W4Gd2O15(001) surface in P21/c, terminated by O over Gd and O; r2SCAN meta-GGA; outward shift δz of outer O atoms with respect to mid-slab 0.10 Å
NaNbO3/YScO3 heterojunction grown on GdScO3(001); a dielectric-dependent hybrid + spin-orbit coupling (remark: this method failed a lab check: barrier for electrons); conduction band step from NaNbO3 to YScO3 3.387 eV
BiTl2YSeS3 in Pm; r2SCAN meta-GGA; orientationally averaged electronic relative permittivity εr,∞ 9.142; directionally averaged long-wavelength refractive index 3.023
Be7Zn2HgTe10 in P-4m2; r2SCAN+rVV10; formation energy -0.42 eV atom⁻¹
xenotime ErPO4, V_Er defect; r2SCAN with HSE06 band edges; emission linewidth at 300 K for electron capture by the -2 charge state 0.81 eV
TaS3(10-1) on top of V3B4(001); r2SCAN+rVV10; work of separation 2.32 J/m²; shortest interfacial contact distance 1.99 Å; ΔΦ (TaS3 relative to V3B4) 0.850 eV
spinel Ga2ZnO4 in Fd-3m, temperature: 300, grain: 10; Boltzmann equation in the hybrid HSE06; average lattice thermal conductivity at 300 K from the Boltzmann transport equation (HSE06) 23.42 W/(m K); smallest principal value of the HSE06 BTE lattice thermal conductivity tensor at 300 K 23.42 W/(m K); max/min LTC anisotropy at 300 K (DFT-HSE06 + BTE) 1.00; HSE06 mean relative line width of the phonon modes at 300 K from the Peierls-Boltzmann equation 1.59 %; coherence fraction κC/κL at 300 K (HSE06, BTE) 3.14 %; HSE06 mean phonon thermal conductivity κph from the Boltzmann transport equation at 300 K and 10 nm grain size 3.76 W/(m K) [lab value: thermal conductivity = 22.9 W/(m K) (single crystal, 295 K, 2-omega method)]
Pm-3m YbIn(100) on P-4m2 AlInAs2(001) [zincblende (100)]; r2SCAN+rVV10; shortest interfacial contact distance 2.89 Å; interface dipole Δ -0.89 eV
Al2ScB28 in P1; r2SCAN meta-GGA; formation energy -0.16 eV atom⁻¹
melt-quenched amorphous Al0.5N0.5, Hf_Al defect; HSE06 hybrid DFT (remark: this method missed its lab check in oxides; a learned potential made the glass; only 2 of 6 sites gave a value); spread (1σ) across sites of the vertical defect level above Ev for charge -1 to 0 0.18 eV
LiB13C2(011) surface in Imma, terminated by Li over 2 B; r2SCAN meta-GGA; calculated forbidden gap width at the crystal surface 0.00 eV
C10H10Cl6CoN2 in P-1; r2SCAN+rVV10 shifted to the HSE06 gap; refractive index in the long-wavelength limit 1.72; ε∞ 2.96; refractive index at 589 nm 1.75; birefringence in the long-wavelength limit 0.165; Δn(589 nm) 0.176; Abbe number (νd) 31
TiO2-B, +1% uniaxial strain along [001]; DFT (PBEsol); lowest optical phonon frequency at Γ (imaginary shown as negative) 125.6 cm⁻¹; orientationally averaged electronic relative permittivity εr,∞ 6.062; directionally averaged long-wavelength refractive index 2.462 [lab value: unstrained TiO2 (phase not stated): refractive index = 2.7; unstrained TiO2 (rutile, P42/mnm): electronic permittivity = 7.37 (weighted mean over directions)]
VAlGaF6 in P312; r2SCAN+U; cV(298 K) 0.705 kJ/(kg K)
ZrSc2MnS6 in R3; r2SCAN meta-GGA; formation energy -1.81 eV atom⁻¹
V2Ti4C3S3 in C2/c; r2SCAN meta-GGA; Drude plasma frequency 2.84 eV; vF,rms 3.12 ×10⁵ m/s; interconnect figure of merit ρλ 19.9 ×10⁻¹⁶ Ω m²; smallest intraband plasma frequency 2.04 eV; ωp,max 3.17 eV; product of bulk resistivity and mean free path (ρ0λ) along the optimal axis 16.1 ×10⁻¹⁶ Ω m²